First-principles data

According to r2SCAN with spin–orbit coupling, electrons in Ag3SbO4 (space group P4122) (remark: The undoped crystal's own electrons and holes change the coefficient by 10 μV/K or more up to 10¹⁸ per cm³ at 300 K, up to 10¹⁹ at 600 K and up to 10¹⁹ at 900 K, and the second set's often at heavier doping and lower temperature too. Those values hang on the gap, and on giving electrons and holes the same relaxation time. r2SCAN usually makes a gap too narrow. HSE06 gives these bands a gap of 1.04 eV) has a peak τ-scaled power factor σS²/τ at 300 K of 2.6 ×10¹⁰ W/(m K² s), a peak τ-scaled power factor σS²/τ at 600 K of 7.2 ×10¹⁰ W/(m K² s) and a peak τ-scaled power factor σS²/τ at 900 K of 13 ×10¹⁰ W/(m K² s).

According to PET-OMat-S (machine-learned potential), BeCd2S3 (space group P3m1) has a V/N of 22.0 Å3/atom.

According to PBEsol, diplatinum silicide (space group #139) has a V/N of 15.3 Å3/atom. In the lab, it shows a volume of 15.49 Å³/atom (diffraction).

At the r2SCAN+rVV10 level, LiAg5Br2Cl4 (space group Amm2) shows an E_above_hull of 53 meV atom⁻¹, an atomisation energy per atom of 2.92 eV/atom and a density of 5.03 g/cm^3.